DFT results

We ran DFT-r2SCAN on Au4In2SnSb (Pmm2) and found that its calculated electronic band gap is 0.00 eV.
When delafossite YCuO2 (R-3m) (+1.2% biaxial strain in the (10-10) plane) is calculated with QSGW, the calculated electronic band gap is 5.26 eV. In the lab, unstrained YCuO2 (phase not stated) shows an optical gap of 3.5 eV.
We ran DFT-HSE06 on BaAgCuSiSe4 (I-4) and found that its calculated electronic band gap is 1.58 eV.
When a (100) slab of PtFe8 (I4/mmm) (8.6 Å thin film) is calculated with HISS, the calculated electronic band gap is 0.00 eV.
When Cr2O3F (Imma) is calculated with DFT-HSE06, the calculated electronic band gap is 0.10 eV.
When Li6GeBr8 (Fm-3m) is calculated with DFT-HSE06, the calculated electronic band gap is 3.93 eV.
We ran DFT-r2SCAN on Ga3Cu2Y (C2/m) and found that its calculated electronic band gap is 0.00 eV.
When PuAcNa2Se4 (P2/m) is calculated with DFT-HSE06, the calculated electronic band gap is 2.17 eV.
When sodium tungstate (Na2WO4) (Fd-3m) is calculated with M08-SO, the calculated electronic band gap is 9.08 eV.
When NbBa3F10 (Cmcm) is calculated with DFT-HSE06, the calculated electronic band gap is 3.52 eV.
We ran HISS on GeSi2C3 (P3m1) and found that its calculated electronic band gap is 2.91 eV.
We ran DFT-HSE06 on Cu2MoTaTi2 (P2_1/m) (2/2 SL) and found that its calculated electronic band gap is 0.00 eV.
When a (11-20) slab of calcium nitride hydride (Ca2NH) (R-3m) (3.5 Å thin film) is calculated with DFT-HSE06, the calculated electronic band gap is 2.10 eV.
We ran DFT-r2SCAN on Fe6Ti5Sc (Immm) and found that its calculated electronic band gap is 0.00 eV.
When Pd2LaBa (Pmn2_1) is calculated with DFT-r2SCAN, the calculated electronic band gap is 0.00 eV.
We ran DFT-HSE06 on Cd3HgTe4 (P-43m) and found that its calculated electronic band gap is 1.12 eV. In experiments on Cd0.75Hg0.25Te (alloy, F-43m), the optical gap is 1.03 eV (film, electrodeposited, annealed at 300 C, optical absorption).
We ran HSEsol+SOC on AgY4La (P4/mmm) and found that its calculated electronic band gap is 0.00 eV.
When 6H-perovskite Ir2NiBa3O9 is calculated with DFT-HSE06, the calculated electronic band gap is 0.82 eV.
When ZrCe4O10 (R-3m) is calculated with DFT-HSE06, the calculated electronic band gap is 3.32 eV.
We ran DFT-HSE06 on AuYS2 (R-3m) and found that its calculated electronic band gap is 2.84 eV.
We ran DFT-HSE06 on Sn2CaRb3Cl9 (P-3m1) and found that its calculated electronic band gap is 3.08 eV.
We ran DFT-r2SCAN on MnLa2C4 (Ibam) and found that its calculated electronic band gap is 0.00 eV.
We ran HSE06+D3(BJ) on Ti2AsPSe8 (C2/m) ((001) in-plane biaxial strain of -2.4%) and found that its calculated electronic band gap is 0.00 eV.
We ran SCAN on lithium zinc nitride (LiZnN) (F-43m) and found that its calculated electronic band gap is 1.02 eV. In experiments on it, the band gap is 1.91 eV (at an unstated temperature).